HSEsol+SOC predicts that CdGe$_{2}$ (R-3m) has an electronic density of states near the Fermi level (within about 0.4 eV) of 0.255 states/eV per atom.

r2SCAN predicts that vanadium at the titanium position in Ti$_{4}$O$_{5}$ (I4/m) (substituted fraction x = 1/16) has a ΔE$_{sub}$ of 0.87 eV.

r2SCAN+rVV10 predicts that BaSn$_{3}$S$_{4}$ (Pm) has a cell volume per atom of 26.4 Å³/atom.

r2SCAN predicts that La$_{8}$IrSn$_{2}$ (C2/m) has a N(E$_{F}$) of 1.03 per eV per atom.

r2SCAN predicts that Mg6Ni5Rh (Cmmm) has a V$_{zz}$(Rh) of 0.60 ×10²¹ V/m² and an asymmetry parameter η of the Rh EFG tensor of 0.07.

r2SCAN predicts that LaIn8 (I4/mmm) has a ρλ figure of merit along the worst transport axis of 14.8 ×10⁻¹⁶ Ω m².

r2SCAN with HSE06 band edges gives H$_\text{i}$ in yttrium aluminium monoclinic (Y$_{4}$Al$_{2}$O$_{9}$) (in the growth limit that most favours this defect) a formation energy for E$_{F}$ in the middle of the band gap of 0.70 eV.

r2SCAN gives Mn$_{2}$Fe$_{7}$ (P-3m1) a density ρ of 7.39 g/cc.

r2SCAN gives Y$_{8}$AuGe$_{5}$ (I-4) an average net Bader charge per Y atom of 1.61 e, an average net Bader charge per Au atom of -2.08 e and an average net Bader charge per Ge atom of -2.16 e.

r2SCAN+U gives Na$_{2}$Co(SeO$_{4}$)$_{2}$·2H$_{2}$O (P-1) a site-averaged Co spin moment (incl. induced contributions) of 3 μB.

r2SCAN gives SrIrF$_{6}$·2H$_{2}$O (P2$_{1}$/c) an a-axis hole mass m$_{h}$,a of 6.5 m₀ and a hole effective mass along the b axis of 13 m₀.

r2SCAN with spin–orbit coupling predicts that electrons in ZnGa2Te4 (P-42m) (remark: The undoped crystal's own electrons and holes change the coefficient by 10 μV/K or more up to 10¹⁸ per cm³ at 900 K, and the second set's often at heavier doping and lower temperature too. Those values hang on the gap, and on giving electrons and holes the same relaxation time. r2SCAN usually makes a gap too narrow. HSE06 gives these bands a gap of 1.08 eV) has a maximum PF/τ at 300 K with a Seebeck coefficient of at least 100 μV/K in magnitude of 6.6 ×10¹⁰ W/(m K² s).

r2SCAN gives In$_{2}$Ga$_{3}$NAs$_{4}$ (R3m) a cell volume per atom of 22.3 Å³/atom.

r2SCAN+rVV10 gives C2H2BrN3Zn (P21/c) an absolute value of eQV_zz/h at the bromine nucleus of 179 MHz and a highest ν$_{NQR}$(Br) of 89.3 MHz.

r2SCAN gives ZnInGa2 (P21/m) a N(E$_{F}$) of 0.32 per eV per atom.

HSE06 predicts that C$_{14}$H$_{6}$Ag$_{2}$N$_{2}$NiO$_{10}$ (P-1) has a theoretical bandgap of 3.37 eV.

Boltzmann equation in r2SCAN+rVV10 predicts that CuZnGaSe$_{3}$ (Cm) (temperature: 300) has a r2SCAN BTE lattice thermal conductivity at 300 K, averaged over x, y and z of 8.97 W/(m K), a r2SCAN BTE phonon thermal conductivity κ$_{ph}$ in the direction of poorest heat conduction at 300 K of 8.52 W/(m K), a lattice thermal conductivity anisotropy ratio κ$_{max}$/κ$_{min}$ at 300 K (BTE, r2SCAN) of 1.11, an average frequency-normalised phonon linewidth at 300 K (Boltzmann transport, r2SCAN) of 1.79 % and a ratio of coherence conductivity κ$_{c}$ to total lattice thermal conductivity κ$_{L}$ at 300 K (BTE with the r2SCAN functional) of 1.19 %.

BEEF-vdW gives europium oxysulfate (C2/c) a cell volume per atom of 13.2 Å³/atom. Experiment gives it a volume of 12.36 Å³/atom (diffraction).

PBEsol gives Ag$_{5}$F$_{6}$(010) surface (C2/m) (t$_{film}$ = 9.7 Å) a theoretical bandgap of 0.00 eV.

r2SCAN+rVV10 predicts that Ag3NbSe2S2 (Cmm2) has a Nb–S nearest-neighbor distance of 2.33 angstrom, a Nb–Se nearest-neighbor distance of 2.49 angstrom and an Ag–S nearest-neighbor distance of 2.50 angstrom.

r2SCAN with the coupling to phonons gives MoRu$_{7}$ (P-6m2) an electronic heat capacity coefficient calculated with r2SCAN, after any correction for spin-orbit interaction of 24.41 mJ/(mol K²).

PBEsol gives cubic perovskite BaMoO$_{3}$ (Pm-3m) (under uniaxial strain of -1% in the [001] direction) a cell volume per atom of 12.8 Å³/atom.

r2SCAN gives Ni$_{3}$Ir (Cmmm) a cell volume per atom of 11.7 Å³/atom.

r2SCAN shifted to the HSE06 gap predicts that Rb2ScSi4O10F (I4/m) has a refractive index perpendicular to the c axis at 589 nm of 1.58 and a refractive index for 589 nm light polarised parallel to the c-axis of 1.56.